First-principles data

compound & space group & system & method & remark & result & experiment \\
\hline
MoPt2-type Pt$_{2}$V & - & - & DFT-r2SCAN & - & N(E$_{F}$) with SOC 0.52 per eV per atom; binding energy per atom relative to free atoms (SOC included) 5.57 eV atom⁻¹ & - \\
Na3UNp2N6 & C2/m & - & DFT-r2SCAN & - & average volume of sodium atoms by Bader partitioning 9.1 Å3; average volume of uranium atoms by Bader partitioning 15.9 Å3; average volume of neptunium atoms by Bader partitioning 17.2 Å3; average volume of nitrogen atoms by Bader partitioning 16.9 Å3 & - \\
Mg$_{3}$Si$_{2}$O$_{9}$H$_{4}$ & P6$_{3}$cm, #185 & - & r2SCAN+rVV10 & - & computed monolayer band gap 4.11 eV & - \\
Al$_{3}$Cu$_{2}$Ti & Pm, #6 & - & PET-MAD-S 1.6 (machine-learned potential) & without LO-TO splitting & highest phonon wavenumber at q = 0 (without LO–TO splitting) 408 cm-1 & - \\
Cr$_{2}$La$_{2}$BaO$_{7}$ & I4/mmm, #139 & - & r2SCAN+U & - & K$_{0}$ 165 GPa & - \\
ruthenium monoboride & P-6m2, #187 & (11-20) surface, t$_{film}$ = 7.1 Å & DFT-HSE06 & doubtful: it includes the strain energy of another functional's geometry & γ$_{surf}$ 3.15 J m-2 & - \\
L10 AuAg & - & - & PBEsol + SOC & - & critical temperature for superconductivity with Coulomb parameter μ* = 0.10 0.00 K; critical temperature for superconductivity with Coulomb parameter μ* = 0.16 0.00 K & - \\
IrNi$_{2}$Fe & Pmmn, #59 & - & DFT-r2SCAN & - & Fe spin moment magnitude (with SOC) 3.16 Bohr magnetons; Ni spin moment magnitude (with SOC) 0.84 Bohr magnetons; Ir spin moment magnitude (with SOC) 0.73 Bohr magnetons; net spin moment with SOC 5.31 μB per formula unit & - \\
LaSi$_{2}$P$_{6}$ & Cmc2$_{1}$, #36 & - & r2SCAN shifted to the HSE06 gap & - & long-wavelength index of refraction 3.26; optical permittivity ε$_{opt}$ 10.6; 589 nm refractive index 3.84; optical anisotropy Δn in the long-wavelength limit 0.154; Δn(589 nm) 0.227; optical absorption edge at 1 μm⁻¹ (direct transitions only) 1.55 eV & - \\
Cs2HfI6 & Fm-3m & - & r2SCAN+rVV10 & - & average Cs Bader charge 0.84 e; average Hf Bader charge 2.10 e; average I Bader charge -0.63 e & - \\
AlZnAu$_{6}$Mg$_{2}$ & P-1, #2 & - & DFT-r2SCAN & - & real dielectric function ε$_{1}$(633 nm) -16; imaginary relative permittivity (2nk) at 633 nm 17 & - \\
RhCr$_{3}$As$_{4}$ & P2/m, #10 & - & DFT-r2SCAN & - & per-atom electron population of the occupied As(4p) states 3.7; normalized first moment of the occupied As 4p projected density of states about E$_{F}$ -3.69 eV & - \\
hexagonal close-packed ruthenium metal & - & (10-10) surface, terminated by Ru over Ru & DFT-r2SCAN & - & γ$_{surf}$ 3.19 J m-2 & - \\
TiPuTlCl$_{6}$ & C2/c, #15 & - & r2SCAN+U+rVV10 & - & E above hull 62 meV/atom; crystallographic density D$_{x}$ 4.31 g/cm3; formation enthalpy with spin-orbit coupling -1.886 eV atom⁻¹ & - \\
K3Li2Ba3Al4O2(BO3)6F & P-62c & - & DFT-r2SCAN & - & average K Bader charge 0.88 e; average Li Bader charge 0.90 e; average Ba Bader charge 1.66 e; average Al Bader charge 2.58 e; average B Bader charge 2.41 e; average O Bader charge -1.66 e & - \\
Rh$_{4}$TbB$_{4}$ & P4$_{2}$/nmc, #137 & - & DFT-r2SCAN & - & imaginary relative permittivity (2nk) at 633 nm 19 & - \\
K$_{2}$FrH$_{3}$ & P-3m1, #164 & - & r2SCAN+rVV10 & - & heat of formation -0.26 eV atom⁻¹ & - \\
LuLiO$_{2}$ & I4$_{1}$/amd, #141 & - & DFT-r2SCAN & - & total magnetic moment per atom 0.00 μB per atom & - \\
ordered In$_{0.5}$Al$_{0.5}$P & I-42d, #122 & structure relaxed at the r²SCAN level & G0W0@r2SCAN & - & computed minimum vertical gap between the valence and conduction bands 2.57 eV & In0.5Al0.5P (zincblende random alloy, F-43m): smallest direct gap 2.6 eV (film, low-temperature optical absorption) \\
krypton & Fm-3m, #225 & - & HSE06+BSE & doubtful: the result may owe much to the strain of another method's geometry & binding energy of the first direct exciton 2.051 eV; first bright exciton energy E$_{X}$ 6.593 eV; refractive index at 589 nm including excitonic effects 1.469 & Kr (fcc, Fm-3m): exciton binding energy 1.53 eV (Wannier series Rydberg, fitted for n >= 2); Kr (solid, Fm-3m): refractive index 1.367 (at 589 nm, 67 K) \\
Ag2Ga & Cmc21 & - & DFT-r2SCAN & - & Ag-4d N(E$_{F}$) per eV per Ag atom 0.049; Ga-4s N(E$_{F}$) per eV per Ga atom 0.083; Ga-4p N(E$_{F}$) per eV per Ga atom 0.39 & - \\
ZnCd$_{2}$MgSe$_{4}$ & I-4, #82 & - & Boltzmann equation in r2SCAN+rVV10 & - & coherence fraction κ$_{C}$/(κ$_{P}$ + κ$_{C}$) at room temperature from r2SCAN BTE calculations 1.79 %; κ$_{lat}$ anisotropy (most conductive over least conductive direction) at room temperature in r2SCAN with a dispersion correction 1.09; vdW-corrected r2SCAN phonon thermal conductivity κ$_{ph}$ in the direction of poorest heat conduction at room temperature 4.80 W/m-K; mean phonon Γ/ω (r2SCAN+vdW, 300 K) 1.5 %; directionally averaged lattice thermal conductivity κ$_{L}$ at room temperature from the r2SCAN phonon BTE 5.07 W/m-K & - \\
Cd5OTe4 & I-4m2 & - & DFT-PBEsol & - & m$_{e}$* 0.04 m0 & - \\
Ni$_{5}$Mn$_{3}$ & Cmmm, #65 & - & DFT-r2SCAN & - & ρλ product 13.6 10⁻¹⁶ Ω m²; resistivity times electron mean free path along the axis where the product is smallest 11.1 10⁻¹⁶ Ω m²; ρ × λ (worst-case axis) 17.7 10⁻¹⁶ Ω m²; transport spin polarization (negative if minority spins dominate) 28 % & - \\